## A-type La2O3, N-for-O substitution (N_O)
HSE results
remark: the host may rearrange around N_O(+7); N_O(+7) may not be converged
total magnetization for charge state q = +7: 0 μB

## trigonal Tl3MnV2F9 (P-3m1)
r2SCAN+U results
average Bader charge of Tl: 0.88 e
average Bader charge of Mn: 1.65 e
average Bader charge of V: 1.63 e
average Bader charge of F: -0.84 e

## tetragonal Na6AuBr8 (I4/mmm)
r2SCAN+rVV10 shifted to the HSE06 gap results
static index of refraction (electronic only): 1.86
electronic part of the relative permittivity (ε_el): 3.48
real part of the complex refractive index at 589 nm: 1.79
birefringence in the long-wavelength limit: 0.162
optical birefringence at 589 nm: 0.410
photon energy at which the direct absorption coefficient reaches 1 μm⁻¹: 1.48 eV

## SrLa2Ni (R3m)
r²SCAN results
D(E_F): 0.96 per eV per atom

## RbNdTe2 (R-3m)
HSE results
remark: 4f levels left out
calculated smallest valence-to-conduction band separation at the same k-point: 2.69 eV

## SbO(AsO4) (P212121)
r²SCAN results
r²SCAN bandgap excluding SOC: 2.82 eV

## tetragonal YAu2 (I4/mmm)
r²SCAN results
plasma frequency: 4.9 eV
root mean square electron velocity on the Fermi surface: 0.75 ×10⁶ m/s
total density of states at E_F (spin up + spin down): 0.34 per eV per atom
electron-phonon interaction constant λ_el-ph: 0.22
transport e-ph coupling strength (λ_tr): 0.23
λ_tr-weighted median phonon energy: 8.5 meV

## monoclinic BiTeS (C2/m), p-type conduction
r2SCAN + spin-orbit coupling results
remark: The undoped crystal's own electrons and holes change the coefficient by 10 μV/K or more up to 10²⁰ per cm³ at 300 K, up to 10²⁰ at 600 K and up to 10²¹ at 900 K, and the second set's often at heavier doping and lower temperature too. Those values, of which some even have their sign reversed, hang on the overlap, and on giving electrons and holes the same relaxation time. r2SCAN can close a real gap. HSE06 gives these bands no gap
largest ratio of power factor to scattering time at 300 K: 2.0 ×10¹⁰ W/(m K² s)
largest ratio of power factor to scattering time at 600 K: 4.8 ×10¹⁰ W/(m K² s)
largest ratio of power factor to scattering time at 900 K: 5.3 ×10¹⁰ W/(m K² s)

## Fm-3m VN(100) on Pnma SrHfO3(010)
r2SCAN+rVV10 with HSE06 band edges results
remark: this method failed a lab check: a barrier's change between two metals on one substrate
E_c − E_F at the interface: 1.88 eV
E_F − E_v at the interface: 3.86 eV

## tetragonal K3NpF8 (I4/mmm)
r²SCAN results
volume per atom: 17 Å³ per atom

## triclinic LiNi(SO4)2 (P1)
r2SCAN+U results
volume per atom: 12 Å³ per atom

## ZnNiFeO(PO4)2 (Pnma)
r2SCAN+U results
size of the Ni NMR quadrupolar coupling C_Q: 12.7 MHz
Ni NQR frequency ν_NQR (highest line): 6.61 MHz
EFG V_zz (Fe): 1.58 ×10²¹ V/m²
quadrupole asymmetry parameter for iron: 0.23

## gamma-Cu3Sn (Fm-3m)
PBEsol+D3(BJ) results
mean density of states in a window of roughly ±0.2 eV centred on E_F: 0.206 states/eV per atom
Fermi velocity averaged over the Fermi surface: 12.74 10⁵ m/s

## monoclinic K2AcSbTe4 (P2/m)
r2SCAN+rVV10 results
energy separation between the two highest valence bands: 0.35 eV

## rhombohedral Mg3MoH6 (R-3)
r²SCAN results
average Bader charge of Mg: 1.65 e
average Bader charge of Mo: 0.11 e
average Bader charge of H: -0.85 e

## orthorhombic KHg2F5 (Immm)
DSH results
calculated band-gap energy: 5.2 eV

## orthorhombic HfAuSi (Pnma)
r²SCAN results
resistivity–mean free path product along the worst axis: 25.2 ×10⁻¹⁶ Ω m²

## Pm-3m ScPd3(110) on C2/m MgV2O6(001)
r2SCAN+rVV10 results
remark: this method failed a lab check: work of separation
ideal work of separation (W_sep): 1.45 J/m2

## orthorhombic Sr2Ga3Ge4 (Cmce)
r²SCAN results
average Bader charge of Sr: 1.34 e
average Bader charge of Ga: 0.07 e
average Bader charge of Ge: -0.72 e

## scheelite-type YAsO4 (I41/a)
GGA-PBEsol results
C33: 225.1 GPa
C44: 67.45 GPa
maximum phonon frequency at Γ (simulation cell): 800.7 1/cm
ν_H: 0.298
v_L (polycrystal): 6.830 km s⁻¹
isotropic aggregate V_S: 3.666 km s⁻¹

## Pd6SnBi (P4/mmm)
r²SCAN results
Pd–Pd nearest-neighbor distance: 2.81 Å
d_NN(Pd–Sn): 2.81 Å
d_NN(Pd–Bi): 2.87 Å

## Er2Cu2O5 (Pna21)
r2SCAN+U results
volume per atom: 13 Å³ per atom
measured: volume = 12.95 Å³/atom (diffraction)

## a-(ZnO)0.402(In2O3)0.149(SiO2)0.299(HfO2)0.149
r2SCAN+rVV10 results
remark: a learned potential made the glass
mass density: 5.71 g/cc

## triclinic Mo5O12F3 (P1)
r2SCAN+U results
volume per atom: 14 Å³ per atom

## monoclinic CoP2O7 (P21/c)
r2SCAN+U results
remark: the magnetic order is undecided
magnetization M: 0.1 μB per atom

## orthorhombic Nb4CN (Cmmm), using the Hf4CN cell parameters
HSE results
mean density of states in a window of roughly ±0.2 eV centred on E_F: 0.614 states/eV per atom

## Ba3Fe2WO9 (P-3m1)
r2SCAN+U results
highest lattice vibrational frequency: 798 1/cm
average phonon wavenumber: 304 1/cm
Debye temperature from the mean phonon frequency: 584 K
widest gap in the phonon density of states: 97 1/cm
vibrational energy at 0 K: 56.6 meV/atom
heat capacity per unit mass at constant volume and 298 K: 0.358 J/g·K

## TaAu3 (Pmmn)
OFR2 results
mean density of states in a window of roughly ±0.4 eV centred on E_F: 0.387 states/eV per atom

## monoclinic Pd3Co2In2 (C2/m), -1.5% (100) biaxial strain
PBEsol+DMFT results
max. long-lived d moment (PM state): 1.224 μB
highest instantaneous on-site magnetic moment of the d electrons: 1.719 μB
quasiparticle mass enhancement factor m*/m_b: 3.594

## rhombohedral Sc2HfRh4Zn (R-3m)
r²SCAN results
stiffness coefficient c11: 263 GPa
stiffness coefficient c12: 126 GPa
stiffness coefficient c13: 122 GPa
stiffness coefficient c33: 263 GPa
stiffness coefficient c44: 64.5 GPa
stiffness coefficient c14: -2.2 GPa

## tetragonal Ti2NiB2 (P4/mbm), using the Ti2RuB2 cell parameters
optB86b-vdW results
mean density of states in a window of roughly ±0.2 eV centred on E_F: 0.895 states/eV per atom

## orthorhombic BaUO3 (Imma)
r2SCAN+U results
formation energy relative to the convex hull: 0.0 meV/atom
ρ: 8.10 g/cc
measured: BaUO3 (cubic perovskite, Pm-3m): density = 8.25 g/cm³